crystal	symmetry	case	lab value	method	remark	result
Li6Co2O7	P-1	-	-	r2SCAN+U	-	mean atomic volume 8.4 Å3/atom
rhombohedral Ni$_{3}$PtBa$_{2}$	R$\bar{3}$m, #166	[0001] axis strained uniaxially by -2%	-	PET-OMat-S (machine-learned potential)	-	strain energy 2.210 meV atom⁻¹; uniaxial stress (tension positive) -1.870 GPa
LiInSi2O6	C2/c	-	-	DFT-r2SCAN	-	energy above the hull (EAH) 0.0 meV atom⁻¹; cohesive energy (E$_{coh}$) 5.69 eV per atom; ρ 4.03 g/cm^3
tetragonal ScEuAs	I4/mmm, #139	-	-	DFT-r2SCAN	-	mean ε2 over 800–2500 nm (interband only, no Drude term) 13
rhombohedral graphite (carbon)	R$\bar{3}$m, #166	-	volume = 8.74 Å³/atom (diffraction)	optB88-vdW	-	mean atomic volume 8.7 Å3/atom
rhombohedral WMg$_{3}$O$_{6}$	R$\bar{3}$, #148	-	-	DFT-r2SCAN	-	bulk modulus B 149 GPa
monoclinic Pd$_{4}$ZrHf$_{2}$As$_{4}$	Pm, #6	-	-	DFT-r2SCAN	-	ρ × λ (worst axis) 282 ×10⁻¹⁶ Ω m²
monoclinic SnTiF$_{6}$	P2/c, #13	-	-	r2SCAN+rVV10	-	average atomic basin volume of titanium from Bader analysis 6.5 Å3; average atomic basin volume of tin from Bader analysis 25.5 Å3; average atomic basin volume of fluorine from Bader analysis 15.2 Å3
NaTl2F7	R-3m	-	-	DFT-r2SCAN	-	energy above the hull (EAH) 28 meV atom⁻¹; cohesive energy (E$_{coh}$) 3.34 eV per atom; ρ 6.82 g/cm^3; DFT+SOC formation energy -2.172 eV per atom
orthorhombic Sn$_{2}$GaV$_{2}$	Cmce, #64	-	-	DFT-r2SCAN	-	V$_{zz}$(Ga) 13.7 ×10²¹ V/m²; quadrupole asymmetry parameter for gallium 0.46; magnitude of the Ga quadrupole coupling constant 56.6 MHz; highest Ga NQR frequency 29.3 MHz
(001) sodium chloride surface	-	5.6 Å slab	surface energy = 0.3 J/m² ((001) face, extrapolated to 0 K, cleavage or contact angle)	MS2	-	surface energy per unit area 0.18 J m-2
orthorhombic AlAg$_{2}$Ca$_{2}$	Immm, #71	-	-	DFT-r2SCAN	without LO-TO splitting	ω$_{max}$(Γ) 256 1/cm
orthorhombic calcium gallate	Pna2$_{1}$, #33	substitutional N impurity at the O site (N$_{\mathrm{O}}$), Wyckoff position 4a (0.09, 0.13, 0.52)	-	r2SCAN with HSE06 band edges	-	N$_{unpaired}$ (q = +3) 2; N$_{unpaired}$ (q = +2) 1; N$_{unpaired}$ (q = +1) 0.00; N$_{unpaired}$ (q = 0) 1; N$_{unpaired}$ (q = -1) 0.00
NbWMoS6	P3m1	V substituting for Nb, 1 in 4	-	HSE06+D3(BJ)	-	D(E) averaged from about 0.4 eV below to about 0.4 eV above E$_{F}$ 0.080 states/eV per atom; spin polarization ratio near the Fermi energy 10.30 %; total magnetization of the cell 2.199 μB; largest on-site spin moment 1.455 μB
PdTl2Br6	Fm-3m	-	-	DFT-PBEsol	-	lowest zone-centre optic mode frequency (negative when imaginary) -29.35 1/cm
monoclinic SrK$_{2}$P$_{2}$O$_{7}$	P2$_{1}$/c, #14	-	-	DFT-r2SCAN	-	energy above the hull (EAH) 0.0 meV atom⁻¹; cohesive energy (E$_{coh}$) 5.24 eV per atom; ρ 3.05 g/cm^3
orthorhombic strontium orthostannate	Cmce, #64	CB electrons	-	HSE06 with spin–orbit coupling	-	max. power factor/τ (T = 300 K) 2.6 ×10¹⁰ W/(m K² s); max. power factor/τ (T = 600 K) 7.2 ×10¹⁰ W/(m K² s); max. power factor/τ (T = 900 K) 13 ×10¹⁰ W/(m K² s)
GaSb/Cd$_{0.8125}$Mg$_{0.1875}$S$_{0.4375}$Se$_{0.5625}$ heterostructure (substrate: GaSb(110))	-	-	-	HSE06 with spin–orbit coupling	this method failed a lab check: barrier for electrons	conduction band step from the first layer to the second layer -0.577 eV
cubic VTiF$_{6}$	Fm$\bar{3}$m, #225	-	-	r2SCAN+U	-	mean atomic volume 15.0 Å3/atom
Ca4Ag4Bi2O9	P-3	no spin	-	DFT-r2SCAN	-	ρ 6.73 g/cm^3; cohesive energy (E$_{coh}$) 4.30 eV per atom; total DOS at the Fermi energy 0.056 per eV per atom
rhombohedral InY$_{3}$O$_{6}$	R$\bar{3}$, #148	-	-	DFT-r2SCAN	-	mean Y on-site force constant 250 N/m; mean In on-site force constant 273 N/m; mean O on-site force constant 167 N/m
trigonal NpPb$_{2}$Li$_{2}$O$_{6}$	P$\bar{3}$, #147	-	-	r2SCAN+rVV10	-	depth of the monolayer conduction band minimum below the vacuum level 2.54 eV; monolayer total magnetic moment 1 μB per formula unit; monolayer thickness excluding van der Waals radii 4.95 Å; lattice strain on going from bulk to free-standing monolayer -0.5 %; interlayer distance in the bulk crystal 7.00 Å; shortest interatomic distance between layers 3.72 Å
orthorhombic ordered Ti$_{0.75}$Zr$_{0.25}$	Cmmm, #65	-	-	PBEsol+DMFT	-	largest lasting magnetic moment of any d shell in the paramagnetic regime 0.290 μB; largest instantaneous d-shell moment m$_{inst}$ 1.701 μB; mass enhancement factor 1.233
tetragonal CrV$_{4}$Te$_{4}$	I4/m, #87	-	-	BLYP	-	calculated VBM–CBM gap 0.29 eV
hexagonal In$_{3}$PdNi$_{2}$Y$_{3}$	P$\bar{6}$2m, #189	-	-	DFT-r2SCAN	-	reflectivity at 450 nm 52 %; reflectivity at 550 nm 53 %; reflectivity at 633 nm 49 %; reflectivity at 650 nm 50 %
moganite (silica)	C2/c, #15	substitutional B impurity at the Si site (B$_{\mathrm{Si}}$), 8f (0.17, 0.25, 0.15)	-	r2SCAN with HSE06 band edges	further charges may be stable	N$_{unpaired}$ (q = 0) 1; N$_{unpaired}$ (q = -1) 0.00
CdHg4Se4Te	Cm	-	-	MACE-MPA-0 (machine-learned potential)	-	lowest zone-centre optic mode frequency (negative when imaginary) 22.50 1/cm
orthorhombic Mn$_{2}$RbCl$_{5}$	Cmcm, #63	-	-	r2SCAN+U+rVV10	-	electron effective mass 7.70 m₀
rhombohedral ordered Cd$_{0.5}$Zn$_{0.5}$Te$_{0.5}$Se$_{0.5}$	R3m, #160	-	-	r2SCAN and r2SCAN+rVV10	signs depend on the cell's orientation	electronic part of the linear electro-optic coefficient r$_{33}$ 3.54 pm/V; electronic part of the linear electro-optic coefficient r$_{22}$ -3.12 pm/V; electronic part of the linear electro-optic coefficient r$_{51}$ -2.32 pm/V; electronic part of the linear electro-optic coefficient r$_{13}$ -2.33 pm/V
monoclinic PtLa$_{2}$Ge	P2$_{1}$/m, #11	-	-	DFT-r2SCAN	-	magnetic moment per atom 0.00 μB/atom
Cr2Ta2C3	P-1	-	-	DFT-PBEsol	-	D(E) averaged from about 0.4 eV below to about 0.4 eV above E$_{F}$ 0.496 states/eV per atom
hexagonal SnNiSc	P$\bar{6}$2m, #189	isolated V solute atom	-	DFT-r2SCAN	it replaces Sc	dissolution enthalpy under solute-saturated conditions 0.76 eV; ΔV on adding the solute -5.3 Å³ per solute atom; μ$_{solute}$ 2.0 μB